Simulation summary

SrAuScS$_3$ [No. 62] | DFT-r2SCAN | enthalpy of formation -1.68 eV/atom
ZrNbAl6 [P4/mmm], interstitial F | DFT-r2SCAN | interstitial fluorine binding energy 1.53 eV | ΔV on adding one F atom 12.4 Å³ | change in total cell magnetisation on addition of one fluorine atom 0.00 Bohr magnetons
NaInSnS$_4$ [No. 82], F substituting for S (F$_{\mathrm{S}}$) | r²SCAN+rVV10 with HSE06 band edges (remark: further charges may be stable) | ZPL position for hole capture by a center of charge -1 2.02 eV | lattice relaxation energy for hole capture by the -1 charge state 1.33 eV | luminescence band maximum for radiative capture of a hole by the defect with charge -1 0.69 eV | emission bandwidth at room temperature for hole capture by a center of charge -1 0.62 eV
In$_7$RhGeO$_8$ [No. 216] | DFT-r2SCAN | Kurtz–Perry effective second-harmonic generation coefficient d$_{KP}$ 36.1 pm/V | largest second-harmonic generation d coefficient for all-parallel polarisations 49.3 pm/V | refractive index n 2.593 | Miller's rule coefficient Δ 0.193 pm/V
NaPuMoO4(SO4) [I-4] | DFT-r2SCAN | absolute value of the spin moment μ$_S$ at the Pu site (SOC included) 4.25 Bohr magnetons | total spin magnetization with SOC 4.84 μB per formula unit
BaTa$_2$S$_6$ [No. 12] | r²SCAN+rVV10 | elastic stiffness C44 11.0 GPa | elastic stiffness C55 19.6 GPa | elastic stiffness C66 23.6 GPa | elastic stiffness C15 18.3 GPa | elastic stiffness C25 9.1 GPa | elastic stiffness C35 -4.7 GPa
TlBS$_3$ [No. 14] | DFT-r2SCAN | Tl 6s electron count per atom (filled states) 1.9 | DOS-weighted average of E − E$_{VBM}$ over occupied Tl 6s states -4.55 eV | Tl 6p electron count per atom (filled states) 0.8 | B 2p electron count per atom (filled states) 2.3 | S 3p electron count per atom (filled states) 4.3 | DOS-weighted average of E − E$_{VBM}$ over occupied S 3p states -3.38 eV
Sc$_4$PNS$_2$ [No. 10] | DFT-r2SCAN | optical reflectivity R at 450 nm 27 % | optical reflectivity R at 550 nm 22 % | optical reflectivity R at 633 nm 20 % | optical reflectivity R at 650 nm 21 %
Sr-åkermanite (strontium magnesium disilicate) | DFT-r2SCAN | wavenumber shift per unit pressure of the highest-lying mode 8.3 cm-1/GPa | mode Grüneisen parameter of the highest-frequency phonon 0.78 | minimum mode Grüneisen parameter γ$_{min}$ (ω ≥ 50 cm-1) 0.12 | bulk modulus 95 GPa; vs expt.: bulk modulus 107 GPa (high-pressure synchrotron X-ray diffraction)
ordered Cs$_{0.75}$Rb$_{0.25}$O [No. 5] | DFT-r2SCAN | ε$_∞$ (isotropic average) 2.939 | direction-averaged n(0) 1.714
Cu$_2$GeSiTe$_4$ [No. 42] | r²SCAN+rVV10 | V$_{zz}$(Cu) -1.76 ×10²¹ V/m² | η$_Q$(Cu) 1 | magnitude of the Cu quadrupole coupling constant 9.34 MHz | highest-frequency Cu NQR line 5.39 MHz | V$_{zz}$(Ge) 1.53 ×10²¹ V/m² | η$_Q$(Ge) 0.46
Ta$_2$NiB$_2$ [No. 127] | DFT-r2SCAN | density of states at the Fermi level with spin-orbit coupling 0.47 per eV per atom | E$_{coh}$ (SOC) 7.07 eV/atom